Simulation summary

Q: What does r2SCAN give for Li5SbS in P4/mmm, no. 123?
A: The average Bader volume of Li is 3.8 Å^3, the average Bader volume of Sb is 57.0 Å^3 and the average Bader volume of S is 41.4 Å^3.

Task: estimate the r2SCAN result for SrAg4Ga in Cmmm, no. 65.
Answer: Im ε_inter at ħω = 0.5 eV 41, Im ε_inter at ħω = 0.75 eV 32, Im ε_inter at ħω = 1 eV 27, Im ε_inter at ħω = 1.25 eV 14, Im ε_inter at ħω = 1.5 eV 11 and Im ε_inter at ħω = 2 eV 9.2

Q: What does OFR2 give for RuRhGaGe in F-43m, no. 216?
A: The calculated electronic band gap is 0.00 eV.

Q: What does r2SCAN give for V2Co9Ga in P4/mmm, no. 123?
A: The d_NN(V–Co) is 2.45 Å, the shortest Co–Co distance is 2.46 Å and the d_NN(Co–Ga) is 2.48 Å.

Task: estimate the r2SCAN+rVV10 result for CaPb2I6 in R-3m, no. 166.
Answer: energy above the hull (EAH) 2 meV atom⁻¹, crystal binding energy relative to isolated atoms 3.01 eV/atom, density ρ 5.37 g/cm^3 and ΔH_f (incl. SOC) -1.039 eV/atom

Measurements on KSb (P21/c) find a formation enthalpy of -83 kJ/mol (298 K, thermochemical tables).
Task: estimate the r2SCAN+D3 result for KSb in P2_1/c, no. 14.
Answer: E_f -0.58 eV/atom

Task: estimate the r2SCAN result for Ba5AgAu2 in I4/mcm, no. 140.
Answer: electric field gradient V_zz at Ag -5.89 ×10²¹ V/m² and silver electric field gradient (EFG) asymmetry parameter 0.00

Q: What does r2SCAN+rVV10 give for C5H12ClGaO in P21/c?
A: The electron band mass is 0.56 m_0.

Q: What does HSE06 give for an iodine vacancy defect (v_I) in ReI3 in P2_1/m, no. 11 (site 4f at 0.15 0.59 0.98)?
A: The (0/+) thermodynamic transition level above the valence band edge is 0.57 eV and the (0/+) thermodynamic transition level below the conduction band edge is 0.76 eV.

Q: What does r2SCAN+rVV10 give for MgHgSe2 in Pmn21?
A: The ⟨q_Bader⟩(Mg) is 1.65 e, the ⟨q_Bader⟩(Hg) is 0.44 e and the ⟨q_Bader⟩(Se) is -1.04 e.

When SnS (Pnma) is measured, the band gap is 1.05 eV (alpha-SnS, orthorhombic Pnma).
Task: estimate the rev-vdW-DF2 result for alpha-SnS.
Answer: calculated electronic band gap 0.82 eV

Task: estimate the PBEsol result for MgFe2 in P6_3/mmc, no. 194.
Answer: shear sound speed (polycrystalline) 3.580 km/s and elastic Debye temperature θ_D 492.6 K

Q: What does PBEsol give for LaLuZrGa2 in F222, no. 22?
A: The V/N is 24.0 Å^3/atom.

Q: What does r2SCAN+rVV10 give for C15H16N2S in P-1?
A: The V/N is 9.4 Å^3/atom.

Q: What does r2SCAN give for NiAuIn2 in P-3m1, no. 164?
A: The product of resistivity and electron mean free path along the least favourable axis is 15.5 ×10⁻¹⁶ Ω m².

Task: estimate the PBEsol result for MgHgZn2Te4 in R3m, no. 160.
Answer: E_f -0.42 eV/atom